First-principles data

crystal, symmetry, theory, polycrystalline shear modulus G [GPa], Young's modulus of a randomly oriented polycrystal [GPa], ν_iso, elastic stiffness c11 [GPa], elastic stiffness c12 [GPa], elastic stiffness c13 [GPa], experiment
θ-CuAl2, -, revTPSS, 46.9, 123, 0.317, 195, 75.4, 64.1, "shear modulus = 41.4 GPa (4.2 K, ultrasonic pulse-echo), Young's modulus = 109.9 GPa (theta phase, 4.2 K, pulse-echo-overlap ultrasound), Poisson's ratio = 0.34"
hcp Tc, P63/mmc, rev-vdW-DF2, 143, 372, 0.301, 506, 236, 186, "shear modulus = 123 GPa (hcp, polycrystal, 298 K), Young's modulus = 322 GPa (hcp), Poisson's ratio = 0.31 (hcp)"
tetragonal Mo2N, -, AM05, 117, 314, 0.338, 609, 160, 239, "Mo2N (fcc, Fm-3m): Young's modulus = 401 GPa (film, nanoindentation)"